First-principles data

When Si3N4 (P63/m) is measured, the volume is 10.40 Å³/atom (295 K, diffraction). According to SCAN, cubic Si<sub>3</sub>N<sub>4</sub> has an atomic volume of 8.2 Å³/atom.
At the DFT (LDA) level, the potassium zirconium telluride KZrTe<sub>2</sub> in R3m, No. 160 shows a mean density of states in a window of roughly ±0.2 eV centred on E<sub>F</sub> of 0.499 states/eV per atom and an average band velocity magnitude at E<sub>F</sub> of 4.397 10⁵ m/s.
According to DFT (LDA), KScS2 in P-3m1 has a lowest zone-center optical phonon frequency (negative if imaginary) of 105.2 cm-1.
At the DFT (r2SCAN) level, Hf2O(PO4)2 in Cmce (at 600 K) shows a 50% quantile of the κ<sub>L</sub>-weighted phonon frequency distribution for a 100 nm grain size of 72 cm-1 and a 90% quantile of the κ<sub>L</sub>-weighted phonon frequency distribution for a 100 nm grain size of 335 cm-1.
At the r²SCAN+rVV10 level, cubic Cu (110) with a cubic Cs (110) overlayer, fit 2 shows a work of separation of 0.944 J/m2, a smallest cross-interface atomic separation of 3.11 Å and a work function difference (film minus the substrate) of -2.37 eV.
According to r²SCAN+U, the ytterbium chromium fluoride YbCrF<sub>5</sub> in C2/c, No. 15 has a Cr–F nearest-neighbor distance of 1.92 Å and an Yb–F nearest-neighbor distance of 2.18 Å.
According to hybrid DFT (HSE06), Pd<sub>3</sub>In intermetallic in Pm-3m, No. 221 (under uniaxial strain of +1.6% in the [111] direction, other dimensions fixed) has a computed E<sub>gap</sub> of 0.00 eV.
According to hybrid DFT (HSE06), the (110) ordered In<sub>0.5</sub>Al<sub>0.5</sub>Bi surface in I-42d, No. 122 (9.3 Å thick film) has a surface electron affinity (EA) of 3.60 eV.
At the r²SCAN+rVV10 level, Ca<sub>2</sub>CdBi<sub>2</sub> intermetallic in Pm, No. 6 shows an enthalpy of formation of -0.80 eV per atom.
At the DFT-PBEsol level, the cesium cobalt chloride CsCoCl<sub>3</sub> in P6<sub>3</sub>/mmc, No. 194 shows a net magnetic moment μ of 0.60 Bohr magnetons per atom.
At the r²SCAN+rVV10 level, Fe<sub>3</sub>At<sub>8</sub> in C2/m, No. 12 shows a net magnetic moment μ of 0.00 Bohr magnetons per atom.
According to DFT (r2SCAN), LaNiCuGa intermetallic in R3m, No. 160 has a real dielectric function ε<sub>1</sub>(633 nm) of -5.5 and an absorptive part ε<sub>2</sub> of the complex permittivity for 633 nm light of 15.
According to DFT (r2SCAN), ThAsSe in P4/nmm, No. 129 has a D(E<sub>F</sub>) of 0.32 per eV per atom.
According to DFT (r2SCAN), La3Mg4Pt4 in Immm has an elastic tensor component C<sub>44</sub> of 17.4 GPa, an elastic tensor component C<sub>55</sub> of 16.8 GPa and an elastic tensor component C<sub>66</sub> of 44.7 GPa.
At the DFT (r2SCAN) level, the yttrium molybdenum nitride YMoN<sub>3</sub> in Pmc2<sub>1</sub>, No. 26 (absolute temperature 600 K) shows an a-axis κ<sub>ph</sub> within one 100 nm crystallite of 3.4 W/m-K, a κ<sub>L</sub> along b in a single 100 nm grain of 2.7 W/m-K and a lattice thermal conductivity along the c axis within a single 100 nm grain of 2.5 W/m-K.
According to DFT (r2SCAN), Y<sub>8</sub>BSe<sub>4</sub>S<sub>3</sub> in R-3m, No. 166 has an elastic tensor component C<sub>11</sub> of 157 GPa, an elastic tensor component C<sub>12</sub> of 41.7 GPa, an elastic tensor component C<sub>13</sub> of 57.8 GPa, an elastic tensor component C<sub>33</sub> of 143 GPa, an elastic tensor component C<sub>44</sub> of 69.3 GPa and an elastic tensor component C<sub>14</sub> of -21.2 GPa.
At the DFT (r2SCAN) level, ZrTiB4 in P6/mmm shows an average Bader volume of Zr of 11.8 Å3, an average Bader volume of Ti of 8.4 Å3 and an average Bader volume of B of 9.0 Å3.
At the r²SCAN+rVV10 level, the thallium plutonium titanium selenide Tl<sub>3</sub>Pu<sub>2</sub>TiSe<sub>6</sub> in C2/m, No. 12 shows an EFG tensor eigenvalue V<sub>zz</sub> for Ti of 5.45 ×10²¹ V/m², an asymmetry parameter of the electric field gradient at Ti of 0.52, a size of the Ti NMR quadrupolar coupling C<sub>Q</sub> of 32.5 MHz and a max. NQR freq. (Ti) of 6.78 MHz.
At the r²SCAN+U level, the calcium bismuth iron oxide Ca<sub>2</sub>BiFeO<sub>6</sub> in C2/m, No. 12 shows a conduction-band density-of-states effective mass of 0.73 m0, a 300 K effective density of conduction-band states N<sub>C</sub> of 1.6e+19 per cm³, an energy distance to the next-lowest conduction band with the same spin orientation of 1.18 eV, a hole mass of 1.1 m0, a valence band DOS mass of 2.3 m0 and a 300 K effective density of valence-band states N<sub>V</sub> of 8.8e+19 per cm³.
According to HSE06+SOC, holes in GeOF<sub>2</sub> in Pnna, No. 52 (remark: The holes are so heavy that they may hop rather than move in bands, which the calculation assumes) has a thermoelectric power (TEP) at 900 K with doping of 1e+18 per cubic centimetre of 894 uV/K, a thermoelectric power (TEP) at 900 K with doping of 1e+19 per cubic centimetre of 695 uV/K, a thermoelectric power (TEP) at 900 K with doping of 1e+20 per cubic centimetre of 497 uV/K and a thermoelectric power (TEP) at 900 K with doping of 1e+21 per cubic centimetre of 297 uV/K.
At the DFT (r2SCAN) level, Sc<sub>4</sub>SiTe<sub>2</sub>S in P2/m, No. 10 (remark: metallic, and in good metals electrons carry most of the heat) shows a Pugh ratio (K/G) of 1.50, a speed of longitudinal sound waves of 5.62 km/s, a shear sound velocity of 3.34 km/s, a mean sound velocity v<sub>m</sub> of 3.70 km/s, a Debye temperature θ<sub>D</sub> of 392 K and a minimum lattice thermal conductivity of 0.87 W/m-K.
According to r²SCAN+rVV10, a-Te<sub>88</sub>Sb<sub>12</sub> (remark: a learned potential made the glass; this method failed its lab check; its conductivities tend to be low) has an AF thermal conductivity at 100 K of 0.148 W/m-K, an AF thermal conductivity at 150 K of 0.154 W/m-K, an AF thermal conductivity at 200 K of 0.156 W/m-K, an AF thermal conductivity at 250 K of 0.157 W/m-K, an AF thermal conductivity at 400 K of 0.158 W/m-K and an AF thermal conductivity at 500 K of 0.158 W/m-K.
At the DFT-PBEsol level, LiYAuGa in F-43m shows a conduction-band effective mass of 0.59 m0.
According to PET-OMAD-S (machine-learned potential), Y<sub>3</sub>Au<sub>2</sub>Zn intermetallic in P4/mmm, No. 123 has an elastic tensor component C<sub>44</sub> of 39.45 GPa, a Poisson's ratio (Voigt–Reuss–Hill average) of 0.310, an isotropic aggregate V<sub>P</sub> of 3.667 km/s, an aggregate shear-wave velocity V<sub>S</sub> of 1.925 km/s and a Debye temperature from elastic constants of 228.1 K.
At the DFT (r2SCAN) level, La2Ag3Al4Sn in P-4m2 shows a n(La 5d) per atom summed over filled states of 2.3, a normalized first moment of the occupied La 5d projected density of states about E<sub>F</sub> of -2.01 eV, a n(La 4f) per atom summed over filled states of 0.1, a normalized first moment of the occupied La 4f projected density of states about E<sub>F</sub> of -1.62 eV, a n(Ag 4d) per atom summed over filled states of 9.7 and a normalized first moment of the occupied Ag 4d projected density of states about E<sub>F</sub> of -5.61 eV.
At the HISS level, the (100) surface plane of Hf<sub>4</sub>Ru<sub>3</sub>Ir intermetallic in I4/mmm, No. 139 (11.4 Å thick film) shows a computed E<sub>gap</sub> of 0.00 eV.
At the r²SCAN+rVV10 level, amorphous La53Zr40Ge7 oxide (remark: a learned potential made the glass; this method failed its lab check; its conductivities tend to be low) shows an AF thermal conductivity at 300 K of 0.769 W/m-K and a thermal diffusivity (300 K) of 0.340 mm²/s.
At the PBEsol+SOC level, the platinum copper silicide Pt<sub>2</sub>CuSi in P4/mmm, No. 123 shows a mean density of states in a window of roughly ±0.2 eV centred on E<sub>F</sub> of 0.352 states/eV per atom and an average band velocity magnitude at E<sub>F</sub> of 5.812 10⁵ m/s.
At the DFT (r2SCAN) level, Mg<sub>3</sub>IrIn intermetallic in P2<sub>1</sub>/m, No. 11 shows an imaginary dielectric function ε<sub>2</sub> (interband only) at 0.5 eV of 55, an imaginary dielectric function ε<sub>2</sub> (interband only) at 0.75 eV of 43, an imaginary dielectric function ε<sub>2</sub> (interband only) at 1 eV of 29, an imaginary dielectric function ε<sub>2</sub> (interband only) at 1.25 eV of 21, an imaginary dielectric function ε<sub>2</sub> (interband only) at 1.5 eV of 20 and an imaginary dielectric function ε<sub>2</sub> (interband only) at 2 eV of 18.
At the DFT (r2SCAN) level, Ca2Au3Al in Cm shows an atomic volume of 21.9 Å³/atom.
According to DFT (r2SCAN), the potassium yttrium oxide KYO<sub>2</sub> in R-3m, No. 166 has an electron Fröhlich coupling constant of 2.77, an electron polaron binding energy of 183 meV, a conduction-band polaron mass of 1.3 m0, a hole polaron coupling constant (Froehlich alpha) of 4.40, a h⁺ polaron binding energy of 295 meV and a m<sub>pol</sub> (holes) of 7.4 m0.
According to PET-OMat-S (machine-learned potential), AuAg3Te2 in R32, no. 155 (remark: without LO-TO splitting) has an ω<sub>max</sub>(Γ) of 192 cm-1.